We ran r2SCAN meta-GGA on LuNiAl2 in Cmcm and found that its V/N is 16.7 Å^3/atom.

Experimentally, BiOCl (P4/nmm) has a volume of 18.59 Å³/atom (diffraction). We ran r2SCAN+rVV10 on tetragonal bismuth(III) oxychloride in P4/nmm and found that its V/N is 18.6 Å^3/atom.

We ran r2SCAN meta-GGA on RhTi2 in I4/mmm and found that its V/N is 15.2 Å^3/atom.

In experiments on BeNa2SiO4 (Pca21), the volume is 10.51 Å³/atom (diffraction). When BeNa2SiO4 in Cm is calculated with r2SCAN meta-GGA, the V/N is 10.9 Å^3/atom.

When barium cuprate in Cmcm is calculated with r2SCAN+rVV10, the V/N is 15.9 Å^3/atom.

In the lab, Cd (P63/mmc) shows a volume of 21.59 Å³/atom (diffraction). We ran DFT (PBEsol) on Cd in Fm-3m and found that its V/N is 21.1 Å^3/atom.

When SnCd2Lu in P4/mmm is calculated with r2SCAN+rVV10, the V/N is 22.4 Å^3/atom.

In experiments on Bi2O3 (P-421c), the volume is 16.88 Å³/atom (diffraction). When bismuth sesquioxide in R-3c is calculated with r2SCAN+rVV10, the V/N is 15.8 Å^3/atom.

We ran MS2 on AlGaSb2 in C222 and found that its V/N is 22.7 Å^3/atom.

We ran r2SCAN+rVV10 on VCsTe2 in C2/c and found that its V/N is 39.2 Å^3/atom.

When LuAu2In (Fm-3m) is measured, the volume is 19.84 Å³/atom (diffraction). When LuAu2In in Fm-3m is calculated with r2SCAN meta-GGA, the V/N is 20.2 Å^3/atom.

In the lab, Cs3Sb2Br9 (P-3m1) shows a volume of 37.80 Å³/atom (diffraction). We ran DFT (PBE) on trigonal caesium antimony bromide in P-3m1 and found that its V/N is 40.9 Å^3/atom.